Calculated properties

formula & symmetry & functional & remark & result & measured \\
\hline
NaAlI$_{4}$ & I$\bar{4}$, #82 & HSE06 & - & V/N 50.1 Å^3/atom & NaAlI4 (Pnma): volume 41.29 Å³/atom (diffraction) \\
Ti$_{6}$SiC$_{4}$ & Cmcm, #63 & linear response in r²SCAN & - & dimensionless e-ph coupling constant 0.23 & - \\
TiMn$_{3}$P$_{2}$ & C2/m, #12 & r2SCAN & - & average Bader volume of Ti 10.8 Å³; average Bader volume of Mn 10.9 Å³; average Bader volume of P 17.1 Å³ & - \\
C$_{16}$H$_{14}$Cl$_{2}$CuN$_{4}$S$_{2}$ & P2$_{1}$/c, #14 & r²SCAN+rVV10 & - & C11 19.7 GPa; C12 15.8 GPa; C13 8.2 GPa; C22 28.0 GPa; C23 9.6 GPa; C33 26.9 GPa & - \\
Ba3SiN3H & Cmce & r2SCAN & - & d$_{NN}$(Si–N) 1.76 Å; d$_{NN}$(Ba–N) 2.57 Å; d$_{NN}$(Ba–H) 2.82 Å & - \\
La$_{4}$SiSbSe$_{2}$ & P2/m, #10 & r²SCAN+rVV10 & - & N(E$_{F}$) with SOC 0.29 per eV per atom & - \\
Sr$_{8}$Ag & I4/mmm, #139 & r2SCAN & - & modulus of rigidity (G) 6.8 GPa; elastic modulus 17.1 GPa; Poisson's ratio ν 0.26; volumetric mass density 3.02 g/cm3; bulk modulus −V(∂P/∂V) 11.5 GPa; elastic anisotropy (universal index) 2.2 & - \\
Sn3Sb8 & R-3m & r²SCAN+rVV10 & - & mean Bader charge on tin atoms 0.38 e; mean Bader charge on antimony atoms -0.14 e & - \\
Y$_{2}$Ni$_{2}$Ag & P4/mbm, #127 & r2SCAN & - & orbital-resolved DOS at E$_{F}$ for Y 4d (eV⁻¹ per Y atom) 0.86; orbital-resolved DOS at E$_{F}$ for Ni 3d (eV⁻¹ per Ni atom) 0.44; orbital-resolved DOS at E$_{F}$ for Ag 4d (eV⁻¹ per Ag atom) 0.059 & - \\
amorphous Al57Si20B16Sr7 oxide & - & r²SCAN+rVV10 & a learned potential made the glass & harmonic heat capacity at 500 K 0.954 J/g·K; harmonic heat capacity at 600 K 1.01 J/g·K & - \\
Al$_{4}$BP$_{5}$ & R3m, #160 & r²SCAN+D3(BJ)-ATM & - & m$_{h}$* (harmonic average over directions) 0.356 m_e & - \\
Na2NdAcTe4 & P2/m & r²SCAN+rVV10 shifted to the HSE06 gap & - & index of refraction for 589 nm light polarized perpendicular to the bc-plane 2.75; refractive index at 589 nm for light polarized along c 2.96; real part of the refractive index for E ∥ b at 589 nm 2.97 & - \\